1. 3C-carborundum, -2% uniaxial deformation along [110]: r²SCAN V/N 10.2 Å³/atom; vs lab value: unstrained SiC (F-43m): volume 10.35 Å³/atom (diffraction)
2. KAg2VS4 [I-42m]: r²SCAN+rVV10 Debye velocity vD 1.91 km s⁻¹, maximum sound velocity over all directions 4.68 km s⁻¹, speed of the slowest acoustic mode in its slowest direction 1.38 km s⁻¹, acoustic impedance Z (polycrystal) 15.2 MRayl, minimum lattice thermal conductivity at room temperature (Cahill model) 0.48 W m⁻¹ K⁻¹
3. In2Zr(BO3)2 [R-3]: a calculation of effective masses (r²SCAN on HSE06's structure, without spin-orbit coupling) magnitude of the exchange splitting of the valence band edge 0.00 eV
4. CaCS3 [R-3c]: PBE (remark: doubtful: it includes the strain energy of another functional's geometry) formation enthalpy -0.61 eV atom⁻¹
5. RuBe2Si [I4/mmm]: r²SCAN V/N 10.6 Å³/atom
6. PbMgSe2 [R-3m]: PBEsol ρ 6.642 g/cm³, mean NN distance 2.837 angstrom, unit-cell parameter a 4.075 angstrom, cell length c 20.32 angstrom, ⟨dNN⟩ (Mg site, 6-fold coordination) 2.770 angstrom
7. rock salt barium sulphide, under biaxial strain of +0.5% in the (001) plane: r²SCAN+D3(BJ) V/N 33.2 Å³/atom; vs lab value: unstrained BaS (Fm-3m): volume 32.58 Å³/atom (diffraction)
8. thallium(I) chlorate [R3m]: HSE06 formation enthalpy -0.23 eV atom⁻¹; vs lab value: TlClO3 (phase not stated): formation enthalpy -134 kJ/mol (298 K)